SrCd2As2 in P-3m1 (+1.6% uniaxial strain along [0001]) was studied in PBEsol+D3, where its lowest zone-center optical phonon frequency (negative if imaginary) equals 58.57 cm⁻¹.
Within r2SCAN meta-GGA, SmNiSi2 in Cmcm is found to have a principal component of the electric field gradient at the nickel site of -0.75 ×10²¹ V/m², a (Vxx − Vyy)/Vzz at the Ni site of 0.49, a Ni quadrupolar coupling magnitude of 2.95 MHz and a maximum nickel nuclear quadrupole resonance (NQR) frequency of 1.53 MHz.
LaLuS2 in R-3m was studied in HISS, where its density of states N(E) averaged over approximately EF ± 0.2 eV equals 0.296 states/eV per atom and its Fermi-surface average of vF equals 7.253 10⁵ m/s.
Within r2SCAN+rVV10, BaCuS3 in P21 (at 300 K) is found to have a frequency at which the normalised accumulated lattice thermal conductivity reaches 50% of 35 cm⁻¹ and a frequency at which the normalised accumulated lattice thermal conductivity reaches 90% of 77 cm⁻¹.
Within r2SCAN meta-GGA, La2SF4 in R-3m (at 300 K) is found to have a frequency at which the normalised accumulated lattice thermal conductivity reaches 50% of 62 cm⁻¹ and a frequency at which the normalised accumulated lattice thermal conductivity reaches 90% of 154 cm⁻¹.
Holes in monoclinic Bi2O3 was studied in HSE06 with spin–orbit coupling, where its absolute Seebeck coefficient S(T = 900 K) at doping level N = 1e+18 cm⁻³ equals 749 μV K⁻¹, its absolute Seebeck coefficient S(T = 900 K) at doping level N = 1e+19 cm⁻³ equals 550 μV K⁻¹, its absolute Seebeck coefficient S(T = 900 K) at doping level N = 1e+20 cm⁻³ equals 354 μV K⁻¹ and its absolute Seebeck coefficient S(T = 900 K) at doping level N = 1e+21 cm⁻³ equals 174 μV K⁻¹.
ZrTiW2Mo2O14 in P-1 (no spin) was studied in r2SCAN+rVV10, where its cell volume per atom equals 11.6 Å³ per atom.
Within r2SCAN with spin–orbit coupling, n-type carriers in Ba4BiPO in I4mm (remark: The undoped crystal's own electrons and holes change the coefficient by 10 μV/K or more up to 10¹⁸ per cm³ at 600 K and up to 10¹⁹ at 900 K, and the second set's often at heavier doping and lower temperature too. Those values hang on the gap, and on giving electrons and holes the same relaxation time. r2SCAN usually makes a gap too narrow. HSE06 gives these bands a gap of 0.69 eV) is found to have an absolute Seebeck coefficient S(T = 600 K) at doping level N = 1e+18 cm⁻³ of -427 μV K⁻¹, an absolute Seebeck coefficient S(T = 600 K) at doping level N = 1e+19 cm⁻³ of -255 μV K⁻¹ and an absolute Seebeck coefficient S(T = 600 K) at doping level N = 1e+20 cm⁻³ of -105 μV K⁻¹.
Within optB88-vdW, W2MoSiC4 in P3m1 (P3m1 order with 40% unlike pairs) (remark: doubtful: it includes the strain energy of another functional's geometry) is found to have an E_rel (reference: P3m1 ordering, 20% unlike pairs) of 1.188 meV/atom.
The (130) surface of Hf3SiN in Cmcm (ending in Si over Hf) was studied in r2SCAN meta-GGA, where its work function Φ equals 3.91 eV.
Ca2Au4SnGe3 in P-4m2 was studied in r2SCAN meta-GGA, where its minimum gold–germanium bond distance d_min equals 2.46 Å, its minimum gold–tin bond distance d_min equals 2.75 Å and its minimum calcium–germanium bond distance d_min equals 3.30 Å.
Within r2SCAN with HSE06 band edges, As(Ge) in chalcopyrite MgGeAs2 is found to have a ZPL (h⁺ capture at q = 0) of 0.97 eV, a reorganization energy for hole capture by the q = 0 defect of 0.17 eV, an average phonon energy ⟨ħω⟩ for hole trapping at a defect of charge 0 of 25 meV, a Huang–Rhys factor (lower bound) for hole capture in the 0 charge state of 6.8, a classical activation barrier to radiationless hole capture at a centre of charge 0 of 0.97 eV and an Eem (radiative h⁺ capture, initial charge 0) of 0.81 eV.
Experimentally, TlBiS2 (R-3m) has a bulk modulus of 37.65 GPa (powder, equation of state under pressure). Within r2SCAN+rVV10, TlBiS2 in R-3m is found to have a band gap pressure coefficient of -78.3 meV/GPa, a calculated band gap volume deformation potential of 3.83 eV, a calculated direct band gap deformation potential ∂Eg,dir/∂ln V of 3.83 eV and an incompressibility K of 48.9 GPa.
CoCl3F4 in P-1 was studied in r2SCAN+U+rVV10, where its minimum cobalt–fluorine bond distance d_min equals 1.79 Å and its shortest Cl–Cl distance equals 1.97 Å.
Within r2SCAN+rVV10 with HSE06 band edges, La2O3(0001) (P-3m1)/CdTe(100) (F-43m) is found to have a hole barrier from La2O3 into CdTe of -2.18 eV and an electron barrier from CdTe into La2O3 of 1.81 eV.
Within r2SCAN meta-GGA, the RuMo2S4(001) surface in P-1 (top layer S, then S and Ru) is found to have an outward relaxation of surface S atoms relative to the slab center of 0.01 Å.
Within r2SCAN meta-GGA, the H(i)–F(O) center in cubic Y2O3 in Ia-3 is found to have a (+2/0) level relative to the valence band maximum of 2.33 eV, a (0/-1) level relative to the valence band maximum of 4.54 eV and a (-1/-2) level relative to the valence band maximum of 4.80 eV.
Within HSE06 hybrid DFT, F on O's site next to Sr on La's site in rhombohedral LaAlO3 in R-3c is found to have a net spin magnetic moment ms at defect charge +1 of 1 Bohr magnetons and a net spin magnetic moment ms at defect charge 0 of 0 Bohr magnetons.
Pb3Si4Ge in Pm was studied in r2SCAN meta-GGA, where its ΔEf equals 0.30 eV atom⁻¹.
Cs2AcLaSe2S2 in P2/m was studied in PET-MAD-S 1.6 (machine-learned potential), where its S-wave velocity of the polycrystalline material equals 2.055 km s⁻¹ and its Debye temperature from elastic constants equals 206.8 K.
Pd2P2O7 in C2/m was studied in r2SCAN meta-GGA, where its C46 equals 53.9 GPa.
Within r2SCAN meta-GGA, Y4Rh3Au in P4/mmm is found to have a bare conduction-electron plasma energy Ep of 5.33 eV, a minimum unscreened plasma energy over polarizations of 5.12 eV, a lowest plasmon energy of 11.32 eV, a localized surface plasmon resonance quality factor −ε1/ε2 at 633 nm of 0.45, a solar absorptance αs (opaque) of 39 % and a visible transmittance T_vis at a film thickness of 10 nm of 43 %.
Within r2SCAN meta-GGA, Hf3CoAl3Si2 in P-62m is found to have a Co quadrupolar coupling magnitude of 8.79 MHz, a maximum cobalt nuclear quadrupole resonance (NQR) frequency of 1.88 MHz, a principal component of the electric field gradient at the aluminum site of -1.90 ×10²¹ V/m², a (Vxx − Vyy)/Vzz at the Al site of 0.11, an Al quadrupolar coupling magnitude of 6.74 MHz and a maximum aluminum nuclear quadrupole resonance (NQR) frequency of 2.02 MHz.
LaNi4Ge2 in R-3m was studied in r2SCAN meta-GGA, where its mean La Bader volume equals 22.6 Å³, its mean Ni Bader volume equals 12.3 Å³ and its mean Ge Bader volume equals 18.0 Å³.
TaVIr2 in P4/mmm was studied in r2SCAN meta-GGA, where its average spin moment ms per V site including the moments it induces equals 1.61 Bohr magnetons.
a-Al0.5Si0.39Mg0.11O1.64 was studied in r2SCAN with HSE06's shift (remark: a learned potential made the glass), where its calculated optical band gap (Tauc) equals 6.009 eV and its refractive index (633 nm) equals 1.597.
Sr2LaIrO6 in R-3 was studied in r2SCAN meta-GGA, where its worst-axis ρ0λ equals 186 ×10⁻¹⁶ Ω m² and its spin polarisation of the current equals -100 %.
Sr2IrAu3Ga4 in P-4m2 was studied in r2SCAN meta-GGA, where its lightness (L*) equals 83, its a* (CIELAB colour) equals 1, its b* equals 7 and its C* (CIELAB color) equals 8.
Within HSE06 hybrid DFT, Si(B) in Cu2InBSe4 in I-4 is found to have a (+1/0) level relative to the valence band maximum of 1.70 eV and a (+1/0) level's depth below the conduction band minimum of 0.01 eV.
Within r2SCAN+rVV10 shifted to the HSE06 gap, C6H11N2O4P in C2221 is found to have a long-wavelength index of refraction of 1.60, an optical permittivity ε_opt of 2.56, a refractive index at a wavelength of 589 nm of 1.62, a static electronic birefringence of 0.103, a birefringence Δn at 589 nm of 0.108 and an Abbe number Vd of 63.
Within r2SCAN with HSE06 band edges, F(O) in Ca2SnO4 in Imma (site 8i at 0.24 0.25 0.04, in the growth that favours it most) is found to have a formation energy for EF in the middle of the band gap of -0.31 eV.
Within DFT (PBEsol), Ca4FeNi2C5 in C2/m (+3% biaxial strain in the (001) plane, other dimensions held) (remark: not the ground state) is found to have a magnetization M of 0.16 μB/atom.